First-principles data

Task: estimate the DD-RSH-CAM result for F_O in ditellurium pentoxide (P2₁) (site 2a at 0.12 0.35 0.49).
Answer: trap level Et − Ev (+/−) 3.42 eV and trap depth Ec − Et (+/−) 0.85 eV

Task: estimate the r²SCAN result for Ba₂HfNbN₄ (P4mm).
Answer: resistivity–mean free path product along the worst axis 30.7 ×10⁻¹⁶ Ω m²

Q: What does r2SCAN+rVV10 give for Fm-3m Au(100) on Pm-3m ScRh3(100)?
A: The separation work is 3.67 J m-2, the shortest distance across the interface is 2.73 Å and the ΔΦ (Au relative to ScRh₃) is 0.67 eV.

Task: estimate the r²SCAN result for the (100) surface of Ag2MgSiO4 (I-4).
Answer: surface energy σ 1.1 J m-2

Q: What does r²SCAN give for a (101)-oriented surface of K₂TlBi₂F₁₀ (Pmmm)?
A: The surface energy σ is 0.2 J m-2.

Q: What does r²SCAN give for InF₂ (C2/c)?
A: The C44 is 35.6 GPa, the C55 is 18.3 GPa, the C66 is 19.3 GPa, the C15 is -1.2 GPa, the C25 is -2.6 GPa and the C35 is -8.2 GPa.

Q: What does r2SCAN+U and HSE06 give for MnFe(BO₃)₂ (P-1)?
A: The electronic contribution to the dielectric constant is 4.42, the vibrational part of the static dielectric constant is 7.57, the refr. index is 2.10, the refractive index anisotropy (Δn) is 0.212, the reflectance in the transparent region below the gap is 0.126 and the clamped-ion polarisability is 11.5 Å³ per formula unit.

Task: estimate the DFT-LDA result for ScPt₂Zn (Fm-3m).
Answer: formation energy from the elements -0.9 eV/atom

Task: estimate the r2SCAN+rVV10 with HSE06 band edges result for the 2D heterostructure SnSe₂/SnS₂.
Answer: conduction band lineup (SnSe₂ measured from SnS₂) -0.135 eV

Q: What does HSE06+D3 give for PtRuP₈F₂₄ (R3m)?
A: The V/N is 16 Å^3/atom.

Task: estimate the r2SCAN+U result for Cs₂NaPuCl₆ (Fm-3m).
Answer: convex hull distance ΔE_hull 0.0 meV atom⁻¹ and theoretical density 3.82 g/cm3

Task: estimate the r2SCAN with HSE06 band edges result for Zr_In in Rh2O3(II)-type indium oxide (remark: Its formation energy is below zero at every Fermi level, so either the crystal takes up this defect in bulk, or a competing phase that would limit it isn't listed).
Answer: trap level Et − Ev (+/0) 2.46 eV and trap depth Ec − Et (+/0) 0.01 eV

Task: estimate the r²SCAN result for a (10-14)-oriented surface of ScHfB₄ (P6/mmm).
Answer: surface energy σ 2.8 J m-2

Q: What does HSE give for BiCdI (P21/m)?
A: The calculated monolayer energy gap is 2.26 eV.

Q: What does HSE give for Mg_Si in α-silicon nitride (P31c) (site 6c at 0.09 0.83 0.29) (remark: further charges may be stable)?
A: The 300 K emission peak width (FWHM) for capture of a CBM electron by the -1 charge state is 0.69 eV.

Task: estimate the HSE result for Ti₃TaTl₂C₂ (P3m1).
Answer: V/N 15 Å^3/atom

Q: What does r2SCAN+rVV10 give for Rb₂SnSb (Pbcm)?
A: The resistivity–mean free path product along the worst axis is 521 ×10⁻¹⁶ Ω m².

Q: What does r²SCAN give for Ta2VSi2Ge (Cmmm)?
A: The average DOS within approximately ±0.2 eV of the Fermi level is 0.494 states/eV per atom, the intraband plasma frequency ωp (isotropic average) is 6.130 eV and the bulk resistivity × MFP, directional mean is 9.264 10⁻¹⁶ Ω m².

Q: What does r2SCAN+SOC give for NaBi₂ScO₆ (R3)?
A: The valence-band spin splitting is 5 meV and the conduction band spin-splitting energy is 0.00 meV.

Task: estimate the r2SCAN+U result for MgPaPuO₆ (P-31c).
Answer: Js 0.29 T

Task: estimate the r2SCAN with HSE06 band edges result for a Mg/AlP(110) stack (remark: this method failed a lab check: a barrier's change between two contacts on one III–V crystal; this method failed a lab check: a barrier's change between two nitrides or other such compounds on Si or Ge).
Answer: electron injection barrier 0.803 eV and hole injection barrier 1.45 eV

Q: What does r2SCAN+rVV10 give for Sc₃InN(111) deposited on RbDyO₂(0001), lattice match 2 (remark: this method failed a lab check: work of separation)?
A: The separation work is 0.440 J m-2.

Q: What does r²SCAN give for PaCuSi (P63/mmc)?
A: The ε2^inter(0.5 eV) is 66, the ε2^inter(0.75 eV) is 56, the ε2^inter(1 eV) is 25, the ε2^inter(1.25 eV) is 22, the ε2^inter(1.5 eV) is 27 and the ε2^inter(2 eV) is 23.

Task: estimate the r²SCAN result for ScNi₂Zn (Fm-3m).
Answer: DOS(EF) 0.69 per eV per atom

Task: estimate the r²SCAN result for α-NaFeO2-type SrHfN₂.
Answer: F_vib(50 K) 54 meV atom⁻¹, F_vib(100 K) 52 meV atom⁻¹, F_vib(200 K) 40 meV atom⁻¹, F_vib(298 K) 19 meV atom⁻¹, F_vib(600 K) -82 meV atom⁻¹ and F_vib(1000 K) -273 meV atom⁻¹

Task: estimate the r²SCAN result for Pt₈Al₂Si (C2/m).
Answer: C11 234 GPa, C12 191 GPa, C13 160 GPa, C22 309 GPa, C23 181 GPa and C33 317 GPa

Q: What does r²SCAN give for Li₃Tl (Fm-3m) (-0.5% biaxial strain in the (111) plane)?
A: The V/N is 18 Å^3/atom.
In the lab, unstrained Li3Tl (Fm-3m) shows a volume of 18.55 Å³/atom (diffraction).

Q: What does r2SCAN+SOC give for mobile holes (h⁺) in zinc rhodium oxide spinel (remark: The undoped crystal's own electrons and holes change the coefficient by 10 μV/K or more up to 10¹⁸ per cm³ at 900 K, and the second set's often at heavier doping and lower temperature too. Those values hang on the gap, and on giving electrons and holes the same relaxation time. r2SCAN usually makes a gap too narrow. HSE06 gives these bands a gap of 2.92 eV)?
A: The S at carrier concentration 1e+18 cm⁻³ and T = 600 K is 868 μV K⁻¹, the S at carrier concentration 1e+19 cm⁻³ and T = 600 K is 670 μV K⁻¹, the S at carrier concentration 1e+20 cm⁻³ and T = 600 K is 472 μV K⁻¹ and the S at carrier concentration 1e+21 cm⁻³ and T = 600 K is 276 μV K⁻¹.

Q: What does r2SCAN+rVV10 with HSE06 band edges give for a film of RbSmSe₂(11-20) on PtS(112) (remark: 4f levels left out)?
A: The valence band lineup (RbSmSe₂ measured from PtS) is -0.44 eV and the conduction band lineup (RbSmSe₂ measured from PtS) is 0.50 eV.

Task: estimate the HSE result for Cs₃InP₂ (P-1).
Answer: calculated direct band gap 1.39 eV and calculated Eg^SOC 1.39 eV

Task: estimate the r²SCAN result for NaTbP₂S₆ (P-1) (at 300 K).
Answer: median heat-carrier MFP 18 nm, median speed of heat-carrying phonons 2.2 km/s and thermal-conductivity-weighted median phonon lifetime 7.2 ps

Q: What does r2SCAN+U give for Fe₃GaO₆ (R3)?
A: The calculated direct band gap is 2.56 eV.